{"formula": "a-Ge34Sb31Te35", "xc": "r2SCAN with HSE06's shift", "remark": "a learned potential made the glass", "optical constant n at 1550 nm": 5.166}
{"formula": "BaSrSe2O6", "sg": "R-3, No. 148", "case": "+1.5% uniaxial strain along [1-100], other dimensions held", "xc": "r2SCAN meta-GGA", "ε_s": 10.7}
{"formula": "TlSmS2", "sg": "R-3m, No. 166", "case": "electron transport", "xc": "r2SCAN with spin–orbit coupling", "Seebeck coefficient at 900 K and a carrier concentration of 1e+18 cm⁻³ [μV/K]": -801, "Seebeck coefficient at 900 K and a carrier concentration of 1e+19 cm⁻³ [μV/K]": -602, "Seebeck coefficient at 900 K and a carrier concentration of 1e+20 cm⁻³ [μV/K]": -405, "Seebeck coefficient at 900 K and a carrier concentration of 1e+21 cm⁻³ [μV/K]": -214}
{"formula": "Zr5Ni4Al", "sg": "P4/m, No. 83", "xc": "r2SCAN meta-GGA", "elastic constant C11 [GPa]": 185, "elastic constant C12 [GPa]": 125, "elastic constant C13 [GPa]": 115, "elastic constant C33 [GPa]": 185, "elastic constant C44 [GPa]": 53.7, "elastic constant C66 [GPa]": 59.2}
{"formula": "SrMgZn2Ga2", "sg": "P-3m1", "xc": "r2SCAN meta-GGA", "elastic shear modulus [GPa]": 35.6, "elastic modulus [GPa]": 88.0, "Poisson's coefficient ν": 0.23, "ρ [g/cm^3]": 5.13, "bulk modulus [GPa]": 53.7, "A^U": 0.78}
{"formula": "CaMnO3", "sg": "I4/mcm, No. 140", "xc": "r2SCAN+U", "formation energy [eV per atom]": -2.53, "experiment": "CaMnO3 (Pnma): formation enthalpy = -1238 kJ/mol, or -2.566 eV/atom (powder)"}
{"formula": "BiRu2O6", "sg": "P-31m, No. 162", "xc": "r2SCAN meta-GGA", "maximum magnetic moment on an individual atom [μB]": 1.29, "saturation magnetisation μ_0M_s [T]": 0.00, "min(E_non-FM) − E_FM [meV per magnetic atom]": -39}
{"formula": "MgHgZn2S4", "sg": "I-42m, No. 121", "case": "V(S)", "xc": "HSE06 hybrid DFT", "transition level ε(+2/0) measured from the VBM [eV]": 1.22, "transition level ε(+2/0) measured down from the CBM [eV]": 1.46}
{"formula": "Ta2NbAlB8", "sg": "P6/mmm, No. 191", "xc": "r2SCAN meta-GGA", "calculated band gap with SOC [eV]": 0.00}
{"formula": "La2Rh", "sg": "Pnma, No. 62", "case": "spin-orbit: if heavy", "xc": "r2SCAN with the coupling to phonons", "linear specific heat coefficient γ_el (r2SCAN, incl. any SOC correction) [mJ/(mol K²)]": 10.15}
{"formula": "Zr2TiPd3", "sg": "Cmmm, No. 65", "xc": "r2SCAN meta-GGA", "ρλ product along the least favorable axis [×10⁻¹⁶ Ω m²]": 22.8, "spin polarisation of the current [%]": -2}
{"formula": "rorisite (CaClF)", "xc": "r2SCAN meta-GGA", "atomic volume [Å³/atom]": 17.1, "experiment": "volume = 17.23 Å³/atom (diffraction)"}